{"formula": "monoclinic tungsten diphosphide", "xc": "PBEsol with the coupling to phonons", "electronic heat capacity coefficient γel [mJ/(mol K²)]": 2.34, "expt.": "WP2 (Cmc21): Sommerfeld coefficient 1.5 mJ/(mol K²) (at low temperatures, by heat capacity, on single crystals)"}
{"formula": "lanthanum disilicide", "sg": "P6/mmm", "xc": "PBEsol with the coupling to phonons", "electronic heat capacity coefficient γel [mJ/(mol K²)]": 10.95, "expt.": "LaSi2 (ThSi2 type, I41/amd): Sommerfeld coefficient 6 mJ/(mol K²) (polycrystal)"}
{"formula": "B1 lanthanum monotelluride", "xc": "PBEsol with the coupling to phonons", "electronic heat capacity coefficient γel [mJ/(mol K²)]": 5.08, "expt.": "Sommerfeld coefficient 5.24 mJ/(mol K²) (NaCl type, separated from specific heat at medium temperatures)"}
{"formula": "rock-salt tin arsenide", "xc": "PBEsol with the coupling to phonons", "electronic heat capacity coefficient γel [mJ/(mol K²)]": 2.19, "expt.": "Sommerfeld coefficient 2.66 mJ/(mol K²) (from 0.4 to 6 K, by thermal relaxation calorimetry, on a crystal)"}
{"formula": "Ti2CS", "sg": "P63/mmc", "xc": "PBEsol with the coupling to phonons", "electronic heat capacity coefficient γel [mJ/(mol K²)]": 2.39, "expt.": "Sommerfeld coefficient 3.8 mJ/(mol K²) (MAX phase, low-temperature heat capacity)"}
{"formula": "hexagonal tungsten carbide", "sg": "P-6m2", "xc": "PBEsol with the coupling to phonons", "electronic heat capacity coefficient γel [mJ/(mol K²)]": 0.82, "expt.": "Sommerfeld coefficient 0.79 mJ/(mol K²)"}
{"formula": "B2 LaMg", "sg": "Pm-3m", "xc": "PBEsol with the coupling to phonons", "electronic heat capacity coefficient γel [mJ/(mol K²)]": 7.80, "expt.": "Sommerfeld coefficient 6.8 mJ/(mol K²) (specific heat)"}
{"formula": "alpha-titanium silicon carbide", "xc": "PBEsol with the coupling to phonons", "electronic heat capacity coefficient γel [mJ/(mol K²)]": 6.48, "expt.": "Sommerfeld coefficient 6.42 mJ/(mol K²) (MAX phase, low-temperature heat capacity)"}
{"formula": "SrPd2As2", "sg": "I4/mmm", "xc": "PBEsol with the coupling to phonons", "electronic heat capacity coefficient γel [mJ/(mol K²)]": 7.35, "expt.": "Sommerfeld coefficient 6.45 mJ/(mol K²) (at low temperatures, from the normal-state heat capacity, on a single crystal)"}
{"formula": "CaRh2P2", "sg": "I4/mmm", "xc": "PBEsol with the coupling to phonons", "electronic heat capacity coefficient γel [mJ/(mol K²)]": 10.89, "expt.": "Sommerfeld coefficient 10.7 mJ/(mol K²) (by heat capacity, on single crystals)"}
{"formula": "rock-salt TaC", "sg": "Fm-3m", "xc": "PBEsol with the coupling to phonons", "electronic heat capacity coefficient γel [mJ/(mol K²)]": 2.55, "expt.": "Sommerfeld coefficient 3.2 mJ/(mol K²) (B1, low-temperature specific heat)"}
{"formula": "TiNb3", "sg": "Cmcm", "xc": "PBEsol with the coupling to phonons", "electronic heat capacity coefficient γel [mJ/(mol K²)]": 30.29, "expt.": "Ti0.25Nb0.75 (alloy, Im-3m): Sommerfeld coefficient 10.4 mJ/(mol K²) (normal state, low-temperature specific heat)"}
{"formula": "niobium carbide", "sg": "P63/mmc", "xc": "PBEsol with the coupling to phonons", "electronic heat capacity coefficient γel [mJ/(mol K²)]": 1.86, "expt.": "NbC (Fm-3m): Sommerfeld coefficient 2.84 mJ/(mol K²) (nearly stoichiometric composition)"}
{"formula": "TaNb", "sg": "Cmme", "xc": "PBEsol with the coupling to phonons", "electronic heat capacity coefficient γel [mJ/(mol K²)]": 13.63, "expt.": "Nb0.5Ta0.5 (alloy, Im-3m): Sommerfeld coefficient 6.53 mJ/(mol K²)"}
{"formula": "ZrRe2", "sg": "P63/mmc", "xc": "PBEsol with the coupling to phonons", "electronic heat capacity coefficient γel [mJ/(mol K²)]": 10.69, "expt.": "Sommerfeld coefficient 12.9 mJ/(mol K²) (at low temperatures, from the heat capacity, on a polycrystal)"}